1. Sn4Ca4SrBa3 (Pm): GGA-PBEsol volume per atom 36 Å3/atom
2. AgBi3S5 (C2/m): HSE volume per atom 25 Å3/atom [measured: volume = 24.46 Å³/atom (diffraction)]
3. ScNiMg (P-62m): GGA-PBEsol volume per atom 17 Å3/atom
4. V4MoSc (F-43m): PET-OMat-S (machine-learned potential) volume per atom 15 Å3/atom
5. K2ZrO3 (potassium zirconate) (Cmc21): HSE06+D3 volume per atom 17 Å3/atom [measured: K2ZrO3 (Pnma): volume = 18.20 Å³/atom (diffraction)]
6. SnMg2PBr3 (P-3m1): r²SCAN+rVV10 volume per atom 27 Å3/atom
7. ZnPb3S3Te (R3m): HSE volume per atom 29 Å3/atom
8. AlH2P3O10 (P21/c): r²SCAN volume per atom 11 Å3/atom [measured: volume = 11.01 Å³/atom (diffraction)]
9. GaZnPS (R3m): r²SCAN+rVV10 volume per atom 20 Å3/atom
10. LaCa2Sr (R-3m): r²SCAN volume per atom 45 Å3/atom
11. K2SiS3 (P-1): r²SCAN+rVV10 volume per atom 26 Å3/atom
12. K2VI5 (C2): r²SCAN+U+rVV10 volume per atom 45 Å3/atom
13. C16H12Br2N4O (Fdd2): r²SCAN+rVV10 volume per atom 11 Å3/atom
14. CuLa2SbS6 (P21/c): r²SCAN volume per atom 22 Å3/atom
15. ZnMg2O3 (P-3m1): HSE volume per atom 9 Å3/atom
16. CaBi2SnO8 (C2/m): r²SCAN volume per atom 14 Å3/atom